crystal, space group, case, functional, remark, result, lab value
KCaYF6, No. 174, -, hybrid DFT (HSE06), -, min. optical phonon freq. at Γ (imag. as negative) 58.46 cm^-1, -
Li3YIn4, R-3m, -, r2SCAN+rVV10, -, total magnetic moment per atom 0.00 Bohr magnetons per atom, -
crystalline CdPt–a-HfO2 interface, -, -, r2SCAN with HSE06 band edges, a learned potential made the glass; doubtful, EF − Ev at the interface 3.32 eV, -
Ca2MgCu, No. 63, -, DFT (r2SCAN), -, per-atom electron population of the occupied Cu(3d) states 9.9; Cu 3d-band center vs. EF (occupied states) -2.96 eV, -
UMoO6, No. 14, -, DFT (r2SCAN), -, volume per atom 16.6 Å³ per atom, volume 16.21 Å³/atom (diffraction)
LaPdSb, No. 216, -, DFT (PBEsol), -, min. optical phonon freq. at Γ (imag. as negative) 113.8 cm^-1, -
BaAg4In2, No. 140, -, DFT (r2SCAN), -, interband part of Im ε(ω) at a photon energy of 0.5 eV 52; interband part of Im ε(ω) at a photon energy of 0.75 eV 27; interband part of Im ε(ω) at a photon energy of 1 eV 22; interband part of Im ε(ω) at a photon energy of 1.25 eV 17; interband part of Im ε(ω) at a photon energy of 1.5 eV 13; interband part of Im ε(ω) at a photon energy of 2 eV 14, -
cubic SrO(100) grown on orthorhombic AlInN2(010) [wurtzite (10-10)], -, -, r2SCAN+rVV10, -, work of separation W_sep 1.07 J/m^2; d_min (film–substrate) 2.24 Å; interface dipole barrier -2.40 eV, -
Ca4AlTi3Si4O19F, P-1, -, DFT (r2SCAN), -, E_hull 3 meV atom⁻¹; energy of cohesion 6.46 eV per atom; crystal density 3.51 g/cm³, -
Ca4Cu3Zn2P5, No. 194, -, DFT (r2SCAN), -, band gap pressure coefficient -2.7 meV/GPa; computed dE_g/d ln V 0.21 eV; computed change in the smallest direct energy gap per unit volumetric strain -0.98 eV; inverse volume compressibility 76.4 GPa, -
T′-Nd2CuO4, I4/mmm, -, vdW-DF-cx, -, cell length a 3.937 Å; lattice constant c 12.173 Å, "a = 3.9, c = 12.2 Å (T' (214-T'), approximate, rounded value)"
RhNi5Cu6, No. 10, -, DFT (PBEsol), -, polycrystalline longitudinal elastic wave velocity vl 5.512 km/s; polycrystalline transverse sound velocity 2.671 km/s; θD from elastic constants 400.4 K, -
RaLa2Cr2TiO9, No. 65, -, r2SCAN+U, -, Cr–O nearest-neighbor distance 1.96 Å; Ti–O nearest-neighbor distance 1.96 Å; La–O nearest-neighbor distance 2.54 Å; Ra–O nearest-neighbor distance 2.81 Å, -
Nb2P4O15, No. 4, "oxygen-site sulfur (S_{O}), 2a site (0.16, 0.21, 0.32), most favorable growth conditions for the defect", r2SCAN with HSE06 band edges, further charges may be stable, defect formation enthalpy with the Fermi energy at midgap 0.14 eV, -
C2/c Pd5B2(100) on C2/c V2Se9(110), -, -, r2SCAN+rVV10, -, d_min (film–substrate) 2.42 Å; interface dipole barrier -0.732 eV, -
BaMnO(BO3), No. 62, "(100) slab, terminated by a half layer of O, with B beneath", r2SCAN+U, -, outward relaxation of surface O atoms relative to the slab center -0.44 Å, -
MgTi2O2(PO4)2, No. 14, "oxygen-site chlorine (Cl_{O}), Wyckoff position 4e at (0.23, 0.16, 1.0)", hybrid DFT (HSE06), further charges may be stable, donor level (0/+) above Ev 3.68 eV; donor level (0/+) below Ec 1.39 eV, -
Co3NiSi8, No. 221, dilute Sb dopant, DFT (r2SCAN), it replaces Si; with a chemical potential of -0.3 eV for the replaced atom, ΔH_sol (elemental solute reference) 1.52 eV, -
Sr2Rh2Al3, C2/m, -, DFT (r2SCAN), -, "absorption cross section per particle volume (C_abs/V) for a small sphere immersed in water, 400 to 700 nm 23 μm²/μm³; absorption cross section per particle volume (C_abs/V) for a small sphere immersed in water, 700 to 1350 nm 7.6 μm²/μm³", -
Y5HfRh6, No. 71, -, DFT (r2SCAN), -, mean E_vac for a set of vacancies 1.10 eV, -
CsRbIn2I8, No. 148, -, r2SCAN shifted to the HSE06 gap+SOC, -, n⊥c (λ = 589 nm) 2.03; index of refraction along c at a wavelength of 589 nm 1.99, -
CrMnRhGe, No. 216, -, DFT (r2SCAN), -, crystal density 8.56 g/cm³, -
TiCrPd6, No. 123, -, DFT (r2SCAN), -, "normalized volume derivative of the magnetic moment, (V/M)(dM/dV) 0.60; inverse volume compressibility 175 GPa", -
NaSmCl4, P-1, -, r2SCAN+rVV10, 4f levels left out, E_hull 24 meV atom⁻¹; crystal density 3.46 g/cm³, -
Y3Cu, No. 123, -, DFT (PBEsol), -, volume per atom 25.7 Å³ per atom, -
YCoP, P63/mmc, -, DFT (r2SCAN), -, "plasma frequency ωp 4.32 eV; Fermi velocity vF (rms) 4.69 ×10⁵ m/s; product of electrical resistivity ρ and carrier mean free path λ 13.1 ×10⁻¹⁶ Ω m²; smallest principal plasma frequency 1.82 eV; ωp,max 5.13 eV; resistivity × MFP along the best axis 9.42 ×10⁻¹⁶ Ω m²", -
MgHg3ZnTe5, No. 160, under uniaxial strain of -1.2% in the [11-20] direction, DFT (r2SCAN), -, elastic strain energy 0.643 meV atom⁻¹; uniaxial tensile stress (negative in compression) -0.510 GPa, -
Hg, No. 166, -, DFT (r2SCAN), -, ε1 at 633 nm 3.3; ε2 at 633 nm 7.3, -
CuZnP2O7, No. 5, -, DFT (r2SCAN), -, crystal density 4.22 g/cm³, -
C12H10Br3N3O2, No. 2, -, r2SCAN+rVV10, -, "per-atom electron population of the occupied N(2p) states 3.3; nitrogen 2p band centre (filled states only, valence band top at zero) -6.54 eV; per-atom electron population of the occupied Br(4p) states 5.2; bromine 4p band centre (filled states only, valence band top at zero) -2.54 eV", -
Eu3Ga5, No. 63, -, DFT (r2SCAN), -, product of resistivity and electron mean free path along the least favourable axis 93.5 ×10⁻¹⁶ Ω m², -
wurtz-stannite MgCu2SiS4, -, "silicon-site boron (B_{Si}), on 1 of 4 sublattice sites", hybrid DFT (HSE06), -, ΔE_sub 2.05 eV, -